α-Gd: calculated and measured properties

### C12
| source | value | notes |
|---|---|---|
| BEEF-vdW | 22.3 GPa | calculated |
| r2SCAN0 | 23.8 GPa | calculated |
| r2SCAN | 26.2 GPa | calculated |
| optB88-vdW | 25.2 GPa | calculated |
| rev-vdW-DF2 | 24.6 GPa | calculated |
| PBE0 | 24.3 GPa | calculated |
| PBE | 22.1 GPa | calculated |
| revPBE+D3 | 24.3 GPa | calculated |
| r2SCAN+rVV10 | 27 GPa | calculated |
| HSE06 | 24.2 GPa | calculated |
| LDA | 28.8 GPa | calculated |
| r2SCAN+D3 | 27 GPa | calculated |
| rVV10 | 25.4 GPa | calculated |
| PBEsol | 25.2 GPa | calculated |
| measured | 24.99 GPa | hexagonal, single crystal, 298 K |

### Volume
| source | value | notes |
|---|---|---|
| r2SCAN, at 300 K with vibrations | 34.21 Å³/atom | calculated |
| LAK | 35.77 Å³/atom | calculated |
| r2SCAN | 33.88 Å³/atom | calculated |
| rev-vdW-DF2 | 31.62 Å³/atom | calculated |
| r2SCAN+D3 | 32.98 Å³/atom | calculated |
| LDA | 28.91 Å³/atom | calculated |
| PBE0 | 34.87 Å³/atom | calculated |
| B3LYP | 35.22 Å³/atom | calculated |
| revPBE+D3 | 30.2 Å³/atom | calculated |
| PBEsol | 31.32 Å³/atom | calculated |
| AM05 | 31.19 Å³/atom | calculated |
| HSE06+D3 | 31.82 Å³/atom | calculated |
| PBE | 33.51 Å³/atom | calculated |
| HSE06 | 34.75 Å³/atom | calculated |
| measured | 33.10 Å³/atom | diffraction |
| measured | 33.05 Å³/atom | 106 K, diffraction |

### Shear modulus
| source | value | notes |
|---|---|---|
| HSEsol | 28.3 GPa | calculated |
| rev-vdW-DF2 | 23.1 GPa | calculated |
| LDA | 24.8 GPa | calculated |
| BLYP | 20.2 GPa | calculated |
| PBE0 | 30 GPa | calculated |
| PBE | 22.4 GPa | calculated |
| optB88-vdW | 22.5 GPa | calculated |
| r2SCAN+D3 | 26.3 GPa | calculated |
| AM05 | 24 GPa | calculated |
| r2SCAN+D4 | 25.8 GPa | calculated |
| optB86b-vdW | 23.3 GPa | calculated |
| HSE06 | 28 GPa | calculated |
| PBEsol | 24 GPa | calculated |
| r2SCAN | 26 GPa | calculated |
| measured | 22.2 GPa | 300 K |

### Lattice constant c
| source | value | notes |
|---|---|---|
| PBE | 5.828 Å | calculated |
| HSE06 | 5.945 Å | calculated |
| r2SCAN | 5.908 Å | calculated |
| HSEsol | 5.852 Å | calculated |
| r2SCAN0 | 6.056 Å | calculated |
| HSE06+D3 | 5.767 Å | calculated |
| LDA | 5.517 Å | calculated |
| r2SCAN+D3 | 5.851 Å | calculated |
| PBE0 | 5.96 Å | calculated |
| PBEsol | 5.7 Å | calculated |
| revPBE+D3 | 5.637 Å | calculated |
| r2SCANh | 5.956 Å | calculated |
| vdW-DF3-opt2 | 5.691 Å | calculated |
| r2SCAN+rVV10 | 5.864 Å | calculated |
| measured | 5.781 Å | α, hP2, 298 K |

### Density
| source | value | notes |
|---|---|---|
| r2SCAN | 7.71 g/cm³ | calculated |
| PBE | 7.792 g/cm³ | calculated |
| PBEsol | 8.335 g/cm³ | calculated |
| r2SCAN+rVV10 | 7.87 g/cm³ | calculated |
| measured | 7.901 g/cm³ | hcp, 297 K |
| measured | 7.9 g/cm³ | hexagonal, single crystal, 298 K |
| measured | 7.895 g/cm³ | hexagonal |

### Bulk modulus
| source | value | notes |
|---|---|---|
| r2SCAN | 37.9 GPa | calculated |
| vdW-DF2 | 33.7 GPa | calculated |
| B3LYP | 37.7 GPa | calculated |
| PBE0 | 39.6 GPa | calculated |
| HSE06+D3 | 41.2 GPa | calculated |
| PBE | 34.2 GPa | calculated |
| PBEsol | 37.7 GPa | calculated |
| RPBE | 31.1 GPa | calculated |
| revPBE+D3 | 36.7 GPa | calculated |
| rVV10 | 37.8 GPa | calculated |
| HSE06 | 38.3 GPa | calculated |
| BLYP | 32.7 GPa | calculated |
| PBE+D3 | 37.2 GPa | calculated |
| LDA | 41.4 GPa | calculated |
| measured | 37.6 GPa | 298 K |

### Lattice constant a
| source | value | notes |
|---|---|---|
| optB88-vdW | 3.587 Å | calculated |
| PBE | 3.644 Å | calculated |
| PBEsol | 3.562 Å | calculated |
| r2SCAN+rVV10 | 3.616 Å | calculated |
| PBE0 | 3.676 Å | calculated |
| AM05 | 3.562 Å | calculated |
| BLYP | 3.676 Å | calculated |
| optB86b-vdW | 3.57 Å | calculated |
| LDA | 3.478 Å | calculated |
| HSE06 | 3.674 Å | calculated |
| vdW-DF2 | 3.697 Å | calculated |
| r2SCAN | 3.639 Å | calculated |
| vdW-DF3-opt2 | 3.57 Å | calculated |
| r2SCAN0 | 3.671 Å | calculated |
| measured | 3.63 Å | hcp, 298 K |
| measured | 3.634 Å | α, hP2, 298 K |
| measured | 3.629 Å | hcp, 293 K |

### C44
| source | value | notes |
|---|---|---|
| PBE | 19.6 GPa | calculated |
| r2SCANh | 24.9 GPa | calculated |
| revPBE+D3 | 21.3 GPa | calculated |
| PBEsol | 20.7 GPa | calculated |
| HSE06 | 26.1 GPa | calculated |
| vdW-DF-cx | 20.6 GPa | calculated |
| rev-vdW-DF2 | 20.1 GPa | calculated |
| LDA | 21.1 GPa | calculated |
| rVV10 | 20.1 GPa | calculated |
| PBE0 | 27.1 GPa | calculated |
| r2SCAN | 22.8 GPa | calculated |
| RPBE | 21.1 GPa | calculated |
| optB88-vdW | 19.6 GPa | calculated |
| optB86b-vdW | 20.2 GPa | calculated |
| measured | 20.8 GPa | hexagonal, single crystal, 298 K |
| measured | 20.77 GPa | single crystal, 300 K |

### Band gap
| source | value | notes |
|---|---|---|
| PBEsol | 0.00 eV | calculated |
| HSE03 | 0.00 eV | calculated |
| r2SCAN+rVV10 | 0.00 eV | calculated |
| revPBE | 0.00 eV | calculated |
| PBE | 0.00 eV | calculated |
| HSE06 | 0.00 eV | calculated |
| RPBE | 0.00 eV | calculated |
| WC | 0.00 eV | calculated |
| LDA | 0.00 eV | calculated |
| r2SCAN+SOC | 0.00 eV | calculated |
| r2SCAN | 0.00 eV | calculated |
| PBEsol+SOC | 0.00 eV | calculated |
| measured | 0 eV | α, a metal, no gap |

### C13
| source | value | notes |
|---|---|---|
| PBE | 14.8 GPa | calculated |
| LDA | 18.9 GPa | calculated |
| HSE06 | 14.6 GPa | calculated |
| rVV10 | 17.3 GPa | calculated |
| RPBE | 12.5 GPa | calculated |
| PBE0 | 13.3 GPa | calculated |
| HSEsol | 16.2 GPa | calculated |
| r2SCAN+D3 | 14.9 GPa | calculated |
| r2SCAN | 14.3 GPa | calculated |
| BEEF-vdW | 15 GPa | calculated |
| HSE06+D3 | 14.9 GPa | calculated |
| revPBE | 12.9 GPa | calculated |
| rev-vdW-DF2 | 16.1 GPa | calculated |
| PBEsol | 16.3 GPa | calculated |
| measured | 20.7 GPa | single crystal |
| measured | 21.32 GPa | hexagonal, single crystal, 298 K |
| measured | 20.73 GPa | single crystal, 300 K |